Simulation summary

With HSE06 hybrid DFT, we obtain for Rb$_2$Rh(IO$_3$)$_6$ [#148] a theoretical smallest valence-to-conduction band separation at the same k-point of 1.73 eV. Calculations on C8H9N3O [P-1] with r2SCAN+rVV10 yield a theoretical smallest valence-to-conduction band separation at the same k-point of 2.28 eV. With HSE06 hybrid DFT, we obtain for LiClO$_4$·H$_2$O [#15] a theoretical smallest valence-to-conduction band separation at the same k-point of 8.05 eV and a theoretical band gap in the presence of spin-orbit coupling of 8.02 eV. Calculations on Ag$_3$Fe(AsO$_4$)$_2$ [#12] with GW (G0W0@r2SCAN) yield a theoretical smallest valence-to-conduction band separation at the same k-point of 2.90 eV, a theoretical band gap in the presence of spin-orbit coupling of 2.86 eV, a quasiparticle weight at the valence band maximum of 0.73 and a QP weight at the CBM of 0.62. Measurements on Li2SrGeS4 (I-42m) find a band gap of 3.75 eV (powder, optical absorption edge) and a band gap of 3.75 eV (tetragonal). Calculations on Li$_2$SrGeS$_4$ [#121] with HSE06 hybrid DFT yield a theoretical smallest valence-to-conduction band separation at the same k-point of 3.24 eV and a theoretical band gap in the presence of spin-orbit coupling of 3.24 eV. With HSE06 hybrid DFT, we obtain for Zn(BH$_4$)$_2$ [#98] a theoretical smallest valence-to-conduction band separation at the same k-point of 6.67 eV and a theoretical band gap in the presence of spin-orbit coupling of 6.23 eV. With HSE06 hybrid DFT, we obtain for CaGa$_2$O$_4$ [#166] a theoretical smallest valence-to-conduction band separation at the same k-point of 3.37 eV and a mass per unit volume of 4.72 g/cc. Measurements on MgSiO3 (enstatite, Pbca) find a band gap of 8.8 eV (300 K, normal-incidence specular reflectance). Calculations on high-temperature clinoenstatite (MgSiO3) [C2/c] with r2SCAN meta-GGA yield a theoretical smallest valence-to-conduction band separation at the same k-point of 5.64 eV. Calculations on Cs$_2$MgSnTe$_4$ [#121] with HSE06 hybrid DFT yield a theoretical smallest valence-to-conduction band separation at the same k-point of 2.20 eV. Calculations on LaPdBi [F-43m] with B3LYP yield a theoretical smallest valence-to-conduction band separation at the same k-point of 0.86 eV. Calculations on Ca3Ge2P4 [P21/c] with HSE06 hybrid DFT yield a theoretical smallest valence-to-conduction band separation at the same k-point of 1.44 eV and a theoretical band gap in the presence of spin-orbit coupling of 1.37 eV. Calculations on CsMgTiF$_6$ [#74] with r2SCAN+U yield a theoretical smallest valence-to-conduction band separation at the same k-point of 1.97 eV. With HSE06 hybrid DFT, we obtain for Rb2RhCl2F4 [I4/mmm] a theoretical smallest valence-to-conduction band separation at the same k-point of 1.98 eV. With HSE06 hybrid DFT, we obtain for KNaZn$_2$P$_2$ [#164] a theoretical smallest valence-to-conduction band separation at the same k-point of 1.79 eV and a theoretical band gap in the presence of spin-orbit coupling of 1.78 eV. Calculations on CuAl$_2$Br$_8$ [#12] with HSE06 hybrid DFT yield a theoretical smallest valence-to-conduction band separation at the same k-point of 2.15 eV. With BEEF-vdW, we obtain for K$_3$Cr$_2$P$_3$S$_{12}$ [#14] (remark: it relaxed far from the starting structure) a theoretical smallest valence-to-conduction band separation at the same k-point of 1.69 eV.